Calculated properties

Crystal & Symmetry & System & Theory & Result & measured \\
\hline
ZnSe & P63/mmc & - & rSCAN & volume 18.9 Å^3/atom & ZnSe (F-43m): volume 22.76 Å³/atom (diffraction) \\
GaIn$_3$Se$_3$S & Cm & at 2 gigapascals & HSE06+D3(BJ) & calculated band gap E$_g$ 1.40 eV & - \\
GdLiCs$_2$Cl$_6$ & Fm-3m & - & r2SCAN+rVV10 & shortest Li–Cl bond length 2.56 Å; shortest Gd–Cl bond length 2.65 Å; shortest Cs–Cl bond length 3.69 Å & - \\
wurtz-stannite MgCu$_2$SiSe$_4$ & - & - & r2SCAN & maximum directional lattice thermal conductivity at 300 K from the Boltzmann transport equation with r2SCAN 3.74 W m-1 K-1 & - \\